{"formula": "PtSnSe (platinum tin selenide)", "sg": "Pca2_1, #29", "xc": "HSE06", "calculated minimum vertical gap between the valence and conduction bands [eV]": 0.90}
{"formula": "MnAsTe3", "sg": "C2/m, #12", "case": "in the MnPTe3 lattice", "xc": "LDA", "magnetization M [Bohr magnetons per atom]": 0.00}
{"formula": "bcc vanadium", "case": "under biaxial strain of +1.5% in the (110) plane", "xc": "PBE", "V/N [Å³ per atom]": 13.6, "experiment": "unstrained V (Im-3m): volume 13.83 Å³/atom (298 K, diffraction)"}
{"formula": "LaGdCoAlO6", "sg": "P-1, #2", "xc": "r2SCAN+U", "calculated energy band gap [eV]": 2.71}
{"formula": "ordered InP0.75As0.25", "sg": "P-4m2, #115", "xc": "r2SCAN", "calculated E_g (direct) [eV]": 0.816}
{"formula": "barium monoferrite", "sg": "P6_322, #182", "xc": "r2SCAN+rVV10", "V/N [Å³ per atom]": 15.8, "experiment": "BaFe2O4 (Cmc21): volume 15.40 Å³/atom (diffraction)"}
{"formula": "SnSi2 (tin silicide)", "sg": "I4_1/amd, #141", "xc": "PBE0", "calculated energy band gap [eV]": 1.35}
{"formula": "Li4Ga2GeAs2", "sg": "I-4m2, #119", "xc": "r2SCAN", "calculated energy band gap [eV]": 0.39}
{"formula": "Rb4Au3I7 (rubidium gold iodide)", "sg": "R3m, #160", "xc": "PBE", "mass density [g/cm3]": 3.05, "energy relative to the most stable decomposition products [meV atom⁻¹]": 47, "cohesive energy (E_coh) [eV atom⁻¹]": 2.39}
{"formula": "NaGaSi (sodium gallium silicide)", "sg": "P4/nmm, #129", "xc": "r2SCAN", "mass density [g/cm3]": 3.23, "cohesive energy (E_coh) [eV atom⁻¹]": 2.93, "density of states at the Fermi level [per eV per atom]": 0.17}
{"formula": "zinc-blende ZnO", "case": "+1% [001] uniaxial strain", "xc": "PBE+D3(BJ)", "V/N [Å³ per atom]": 12.1, "experiment": "unstrained ZnO (P63mc): volume 11.90 Å³/atom (293 K, diffraction)"}
{"formula": "LuSbTe", "sg": "P4/nmm, #129", "xc": "isotropic Eliashberg theory in PBEsol", "isotropic Migdal–Eliashberg critical temperature [K]": 0.0}
{"formula": "lanthanum cobalt manganite", "sg": "R-3, #148", "case": "double counting: following, kelvin: 600", "xc": "PBEsol+DMFT at 600 K", "magnetic-ion contribution to the states at the poorer edge of that gap [%]": 25}
{"formula": "w-aluminum nitride", "case": "biaxially strained by -1.5% in the (0001) plane, cell otherwise fixed", "xc": "MACE-MPA-0 (machine-learned potential)", "lowest Γ-point phonon frequency excluding acoustic modes (imaginary reported as negative) [cm-1]": 221.4}
{"formula": "BiGeAsO6", "sg": "P312, #149", "xc": "HSE06", "calculated energy band gap [eV]": 4.10}
{"formula": "MnCr2O8 (manganese chromium oxide)", "sg": "Pnnm, #58", "xc": "r2SCAN+U", "formation energy from the elements [eV atom⁻¹]": -1.61}
{"formula": "NiCr2Se4 (nickel chromium selenide)", "sg": "Fd-3m, #227", "xc": "PBE", "remark": "doubtful", "a [Å]": 10.30, "mass density [g/cm3]": 5.817, "average nearest-neighbor distance ⟨d_NN⟩ [Å]": 2.384, "smallest first-neighbour distance of nickel [Å]": 2.331, "longest Ni–X distance (X = first-shell neighbor) [Å]": 2.331}
{"formula": "hieratite (potassium hexafluorosilicate)", "xc": "an estimate of Eu²⁺'s light (r2SCAN+U ΔSCF and a learned potential's force constants, scaled to measurement)", "estimated Eu²⁺ 5d–4f emission energy [eV]": 3.72}
{"formula": "LaVSb3", "sg": "Pbcm", "xc": "r2SCAN", "mass density [g/cm3]": 7.02, "energy relative to the most stable decomposition products [meV atom⁻¹]": 7, "cohesive energy (E_coh) [eV atom⁻¹]": 3.98, "density of states at the Fermi level [per eV per atom]": 0.40}
{"formula": "Rb3Mn2F9 (rubidium manganese fluoride)", "sg": "C2, #5", "xc": "r2SCAN+U+rVV10", "V/N [Å³ per atom]": 15.0}
{"formula": "rhombohedral barium titanate", "xc": "r2SCAN", "mass density [g/cm3]": 5.94, "energy relative to the most stable decomposition products [meV atom⁻¹]": -41, "cohesive energy (E_coh) [eV atom⁻¹]": 6.46, "experiment": "BaTiO3 (phase not stated): density 6.02 g/cm³ (with 0.45 wt% Fe2O3)"}
{"formula": "RuOF3", "sg": "I4/m, #87", "xc": "r2SCAN+rVV10", "magnetization M [Bohr magnetons per atom]": 0.00}
{"formula": "La-Au compound LaAu", "sg": "Pm-3m, #221", "case": "(211) surface plane", "xc": "PBE", "surface energy σ [J/m2]": 0.74}
{"formula": "wurtzite GaN", "sg": "P63mc", "case": "+1.5% biaxial strain in the (0001) plane, other dimensions held", "xc": "GFN1-xTB (tight binding)", "lowest Γ-point phonon frequency excluding acoustic modes (imaginary reported as negative) [cm-1]": 96.75}